Simulation summary

Compound; Symmetry; Method; Result; experiment
intermetallic La4Ru2Ag3; C2/c, no. 15; DFT-r2SCAN; formation energy -0.20 eV/atom; -
MgTe; F-43m; HSE06+D3; "calculated least direct gap 3.52 eV; calculated band gap with spin-orbit coupling 3.20 eV; density 3.93 g/cm³; energy above competing phases 68 meV/atom"; "band gap = 3.4 eV (zincblende, direct, low temperature), band gap = 3.6 eV; MgTe (wurtzite, P63mc): density = 3.85 g/cm³"